CuMgNaH<sub>4</sub> in P2<sub>1</sub>/m
functional: r2SCAN shifted to the HSE06 gap
principal refractive index at 589 nm (axis nearly normal to the ab plane): 2.05
refractive index at 589 nm for light polarized at 8° to a: 2.16
index of refraction for b-polarized light (589 nm): 2.16

AlSrSiH, film, in (11-20) orientation,, about 8 Å thick, with Br for the outermost H
functional: HISS
valence band maximum below the vacuum level: 4.77 eV

GaMnLa<sub>2</sub>O<sub>6</sub> in P2<sub>1</sub>/c, at 600 K
functional: r2SCAN+U
lattice contribution to the thermal conductivity parallel to a: 2.7 W/(m K)
κ<sub>L</sub> along b: 2.4 W/(m K)
lattice thermal conductivity along the c axis: 2.5 W/(m K)

AlNiY in P-62m
functional: HSE06
unit-cell edge length a: 6.982 Å
c: 3.861 Å
experimental value: a = 7.045, c = 3.845 Å (hexagonal ZrNiAl type, 300 K, powder XRD)